MgMnNi4Au2N2 (space group I4/mmm), biaxially strained by -2% in the (100) plane; LDA (remark: not the ground state); magnetic moment: 0.35 μB per atom
FeNi2 (space group Cm); r2SCAN; magnetic moment: 1.43 μB per atom; vs observed: FeNi2 (alloy, Fm-3m): saturation moment per atom 1.444 μB (2 K, SQUID)
KCu2Mg2V3O12 (space group C2/c); r2SCAN+U; magnetic moment: 0.00 μB per atom
Mo(O2)F5 (space group Immm); r2SCAN+rVV10; magnetic moment: 0.38 μB per atom
CsCoTiSe3 (space group P2_1/m); r2SCAN+rVV10; magnetic moment: 0.00 μB per atom
Sr16PdTi7O32 (space group P4/mmm); r2SCANh; magnetic moment: 0.00 μB per atom
Zr6GaC4 (space group Cmcm); r2SCAN; magnetic moment: 0.03 μB per atom
Ac2MgMnS5 (space group Cmc21); r2SCAN; magnetic moment: 0.00 μB per atom
MnRh2Ga (space group Fm-3m); HSEsol; magnetic moment: 1.18 μB per atom
V6PtAl (space group Pm-3); r2SCAN; magnetic moment: 0.00 μB per atom
RbCeMgBr6 (space group P-31c); r2SCAN+U; magnetic moment: 0.11 μB per atom
Sr4CoN3 (space group I4/mmm); r2SCAN; magnetic moment: 0.26 μB per atom
Ta2Mn4Al3C3 (space group C2/c); r2SCAN; magnetic moment: 0.00 μB per atom
Cu3Co2RhO6 (space group C2/m); r2SCAN+U; magnetic moment: 0.00 μB per atom
MnIr3Ga2 (space group Cmmm); r2SCAN; magnetic moment: 0.00 μB per atom
CdAl2SnAs4 (space group I-4); r2SCAN; magnetic moment: 0.00 μB per atom